Calculated properties

| compound | space group | measured | method | constant-volume heat capacity (Cv, 50 K) [J/(mol K)] | constant-volume heat capacity (Cv, 100 K) [J/(mol K)] | constant-volume heat capacity (Cv, 200 K) [J/(mol K)] | constant-volume heat capacity (Cv, 298 K) [J/(mol K)] | constant-volume heat capacity (Cv, 600 K) [J/(mol K)] | constant-volume heat capacity (Cv, 1000 K) [J/(mol K)] |
|---|---|---|---|---|---|---|---|---|---|
| dinickel germanide (Ni2Ge) | Pnma | - | r²SCAN | 17.4 | 44.1 | 64.2 | 69.6 | 73.5 | 74.4 |
| manganese hexafluorozirconate (MnZrF6) | R-3 | - | r²SCAN+U | 46.4 | 97.6 | 148.8 | 170.4 | 191.2 | 196.0 |
| Sr2PbZrO6 | P2_1/c | - | r²SCAN | 42 | 104 | 176 | 208 | 237 | 245 |
| BaPdSi | P2_13 | - | r²SCAN | 29.4 | 50.4 | 65.7 | 70.5 | 73.8 | 74.4 |
| MgHfN2 | Pnma | - | r²SCAN | 9.2 | 26.0 | 56.4 | 74.0 | 91.6 | 96.8 |
| PtSi3As2 | P1 | - | r²SCAN | 24.6 | 64.2 | 111.0 | 129.6 | 144.0 | 147.6 |
| TaSbF10 | P-1 | - | r²SCAN+rVV10 | 65 | 133 | 204 | 240 | 280 | 292 |
| Cd4Te3Se | R3m | - | r²SCAN+rVV10 | 102.4 | 160.0 | 188.0 | 194.4 | 198.4 | 199.2 |
| CaNiP4O12 | C2/c | - | r²SCAN+U | 43 | 113 | 220 | 284 | 382 | 419 |
| Cs3Nb2Cl9 | P6_3/mmc | - | r²SCAN+rVV10 | 140 | 237 | 309 | 329 | 344 | 347 |
| GaAl3O6 | P-1 | - | r²SCAN | 8 | 41 | 114 | 164 | 221 | 238 |
| Ba2NF | R-3m | - | r²SCAN | 42.4 | 72.0 | 89.6 | 94.8 | 98.4 | 99.2 |
| calcium polonide (CaPo) | Fm-3m | - | r²SCAN+rVV10 | 25.2 | 39.8 | 47.0 | 48.6 | 49.6 | 49.8 |
| Na2AgAs | Cmcm | - | r²SCAN | 41.6 | 74.8 | 92.4 | 96.4 | 98.8 | 99.6 |
| Pr3Al4Si6 | P-3m1 | - | r²SCAN | 61 | 155 | 254 | 289 | 315 | 321 |
| lithium tungstate(IV) (Li2WO4) | - | - | r²SCAN | 16.1 | 46.2 | 98.7 | 127.4 | 158.9 | 168.7 |
| WO2 | P42/mnm | WO2 (P21/c): heat capacity 56.1 J/(mol K) (298.15 K, evaluated compilation) | r²SCAN+U | 6.9 | 21.0 | 43.8 | 56.4 | 69.3 | 72.6 |
| BaIr2P2 | I4/mmm | - | r²SCAN | 40.5 | 73.0 | 103.5 | 114.0 | 122.0 | 123.5 |
| alpha-zinc metaphosphate (ZnP2O6) | - | - | r²SCAN | 19.8 | 55.8 | 108.9 | 142.2 | 190.8 | 210.6 |
| RbBeI3 | C2/m | - | r²SCAN+rVV10 | 74.5 | 94.5 | 110.0 | 116.5 | 122.5 | 124.0 |
| PrHg | Pm-3m | - | r²SCAN | 36.4 | 45.6 | 48.8 | 49.4 | 49.8 | 49.8 |
| CrIrF6 | R-3 | - | r²SCAN+U | 23.2 | 66.4 | 128.0 | 158.4 | 187.2 | 195.2 |
| MoTeS | R3m | - | r²SCAN+rVV10 | 15.0 | 37.2 | 59.7 | 67.2 | 72.9 | 74.1 |
| LiLuW2O8 | P2/c | - | r²SCAN | 38 | 95 | 176 | 221 | 272 | 289 |
| NiFeS4 | P2_1/c | - | r²SCAN | 10.2 | 49.8 | 105.6 | 127.2 | 143.4 | 147.6 |
| MgNb2S4 | Pnnm | - | r²SCAN | 17.5 | 64.4 | 127.4 | 150.5 | 168.0 | 172.2 |
| magnesium germanium phosphide (MgGeP2) | P-4m2 | - | r²SCAN | 16.8 | 42.0 | 74.4 | 86.8 | 96.4 | 98.4 |
| V(BF4)2 | C2/m | - | r²SCAN+U+rVV10 | 43 | 87 | 148 | 186 | 240 | 260 |
| fluorite-type strontium fluoride (SrF2) | - | heat capacity 69.9 J/(mol K) (polycrystal, cast) | r²SCAN | 12.0 | 36.6 | 60.6 | 67.8 | 72.9 | 74.1 |
| CaPdIn2 | Cmcm | - | r²SCAN | 44.4 | 78.0 | 93.2 | 96.8 | 99.2 | 99.6 |
| CdCl2-type nickel chloride (NiCl2) | - | heat capacity 17.13 cal/(mol K) (298.16 K, low-temperature calorimetry) | r²SCAN+U+rVV10 | 14.1 | 40.2 | 62.7 | 69.0 | 73.2 | 74.4 |
| Sr2Bi | I4/mmm | - | r²SCAN+rVV10 | 48.0 | 66.0 | 72.3 | 73.8 | 74.7 | 74.7 |